| crystal | symmetry | case | functional | remark | magnetization M [μ_B/atom] | measured |
|---|---|---|---|---|---|---|
| Sc3ZrON3 | P4mm, No. 99 | - | DFT (r2SCAN) | - | 0.00 | - |
| quaternary Heusler MnCoNiSn | - | - | LDA+SOC | - | 1.16 | saturation moment per atom = 1.2 μB (5 K, magnetisation isotherm to 50 kOe) |
| Th2Zn17 | R-3m, No. 166 | - | DFT (r2SCAN) | - | 0.00 | - |
| KLuMg6Se2S6 | R-3m, No. 166 | - | hybrid DFT (HSE06) | - | 0.00 | - |
| La2Pt2O7 | Fd-3m, No. 227 | - | DFT (r2SCAN) | - | 0.00 | - |
| TaVCoPt | Pmmm | - | DFT (r2SCAN) | - | 0.00 | - |
| Li3MnPtO6 | C2, No. 5 | - | DFT (r2SCAN) | - | 0.00 | - |
| (110) Pt3Ni5 surface | P4/mmm, No. 123 | 9.4 Å film | hybrid DFT (HSE06) | - | 0.71 | - |
| Cu2MnAlSe4 | I-4 | - | hybrid DFT (HSE06) | the magnetic order is undecided | 0.50 | - |
| CaAgF4 | I4_1/a, No. 88 | - | DFT (r2SCAN) | - | 0.00 | - |
| Fe3Rh | P-6m2, No. 187 | - | DFT (r2SCAN) | - | 0.00 | Fe0.75Rh0.25 (alloy): saturation moment per atom = 2.39 μB (0 K) |
| eta-carbide-type Zr4Rh2O | - | - | DFT (r2SCAN) | - | 0.00 | - |